Ca2 O8 W3 [Cm] by HSE06 with spin–orbit coupling → intrinsic Seebeck coefficient at 900 K with DOS scattering -33 uV/K
Ba1 Bi2 Mn2(103) surface [I4/mmm], Mn termination above Bi by r²SCAN+rVV10 → outward relaxation of surface Mn atoms relative to the slab center -0.36 angstrom
Li₂O(111)/Ge(100) heterojunction by r²SCAN+rVV10 with HSE06 band edges → valence-band offset (Li₂O minus Ge) -2.61 eV, conduction-band offset (Li₂O minus Ge) 3.39 eV
disilver selenide [Cmcm] by DFT-HSE06 → calculated bandgap energy 0.00 eV; vs measured: Ag2Se (P212121): band gap 0.2 eV (polycrystal)
CsCl-type ammonium chloride [P4̄3m] by optB88-vdW → ΔEf -0.64 eV/atom; vs measured: NH4Cl (solid, Pm-3m): formation enthalpy -314.4 kJ/mol (298 K)
CsCl-type rhodium aluminide, +1.5% isotropic strain within the (001) plane by DFT-r2SCAN → D_calc 8.017 g/cm^3, mean nearest-neighbor separation 2.595 angstrom, min. Rh–1NN distance 2.595 angstrom, distance from rhodium to the furthest atom in its first coordination sphere 2.595 angstrom, lattice strain perpendicular to the (001) planes -1.093 %; vs measured: unstrained RhAl (Pm-3m): density 8.1 g/cm³ (X-ray)
BAs(110)/NbO interface by DFT-r2SCAN → interface energy -0.51 J m⁻²
AlGa₃N₄(010) [wurtzite (11-20)]/Bi₂SiO₅(100) interface by r²SCAN+rVV10 → minimum atom–atom distance between film and substrate 1.79 angstrom
In5 Mg6 Sr3 [Immm] by r²SCAN with the coupling to phonons → electronic heat capacity coefficient calculated with r2SCAN, after any correction for spin-orbit interaction 28.46 mJ/(mol K²)
In1 P3 Rb6 S14 [C2/c], hydrogen at an interstitial site (Hᵢ), optimal growth conditions for forming the defect by r²SCAN+rVV10 with HSE06 band edges → E_f(q = +1, EF = E_VBM) 0.07 eV, E_f(q = 0, EF = E_VBM) 1.86 eV, E_f(q = -1, EF = E_VBM) 3.73 eV
aluminium oxide hydroxide [R3m] by r²SCAN+rVV10 → D_calc 3.19 g/cm^3, energy relative to competing phases 29 meV atom⁻¹, cohesive energy per atom 5.47 eV/atom; vs measured: AlO(OH) (phase not stated): density 3.03 g/cm³
Y2Al [Pnma], (100) surface, ending in Y over Al and, on the other side, ending in Y over Y by DFT-r2SCAN → mean surface energy γ 1.20 J m⁻², mean direction-averaged surface stress (tensile positive) 1.1 N/m
β-niobium(V) oxynitride, cobalt dopant on a niobium site (Co_Nb) by r²SCAN with HSE06 band edges (remark: further charges may be stable) → number of unpaired electrons (q = -1) 1, number of unpaired electrons (q = -3) 3
orthorhombic yttrium ultraphosphate by DFT-r2SCAN → D_calc 3.11 g/cm^3, energy relative to competing phases -20 meV atom⁻¹, cohesive energy per atom 5.58 eV/atom
ordered Cs₀.₇₅K₀.₂₅I [Cmmm] by PET-MAD-S 1.6 (machine-learned potential) → G_VRH 5.17 GPa, Hill Young's modulus EH 13.05 GPa, Γ-point frequency of the computational cell's topmost phonon branch 91.94 cm⁻¹, Poisson's ratio (Voigt–Reuss–Hill average) 0.261, isotropic aggregate VP 2.117 km s⁻¹, aggregate shear-wave velocity VS 1.203 km s⁻¹
Ge4 Nb1 Ti3 Zr4 [I4̄2m] by r²SCAN+SOC → ΔEf -0.81 eV/atom
SrPd2Pt [R-3m] by DFT-r2SCAN → partial DOS of Sr 4d states at EF per eV and Sr atom 0.16, partial DOS of Pd 4d states at EF per eV and Pd atom 0.78, partial DOS of Pt 5d states at EF per eV and Pt atom 0.95
Cd1 F6 Fr2 Na1 [Fm3̄m] by DFT-r2SCAN → net magnetic moment μ 0.10 μB/atom
Cu2 Hf1 Pd1 [Pmmn] by DFT-r2SCAN → Hf 5d orbital occupancy per atom 3.1, occupied Hf 5d band centre relative to EF -2.98 eV, Pd 4d orbital occupancy per atom 9.2, occupied Pd 4d band centre relative to EF -3.93 eV, Cu 3d orbital occupancy per atom 9.7, occupied Cu 3d band centre relative to EF -3.25 eV
Sc5Mg4Au [P4/mmm] by DFT-r2SCAN → ε2^inter(3 eV) 7.2, ε2^inter(5 eV) 7.8
Mg₀.₆Si₀.₄O₁.₀₂N₀.₂₅ gate dielectric on 4H-SiC by dielectric-dependent PBE0 (remark: a learned potential made the glass) → calculated energy gap of the insulator 5.770 eV
In3 Nb1 Rh4 [I4/mmm] by DFT-r2SCAN → ρλ along the worst axis 43.7 ×10⁻¹⁶ Ω m²
CaCd₂P₂(101̄1)/ScAlN₂(110) [wurtzite (10-10)] heterojunction by r²SCAN+rVV10 with HSE06 band edges → valence-band offset (CaCd₂P₂ minus ScAlN₂) 1.60 eV, conduction-band offset (CaCd₂P₂ minus ScAlN₂) -0.993 eV
Dy2CuGe4O12 [P-1] by DFT-HSE06 → electronic contribution to the dielectric constant 3.23, optical refractive index 1.80, double refraction 0.071, below-bandgap Fresnel reflectance 0.081, high-frequency polarizability α∞ 25.5 Å³ per formula unit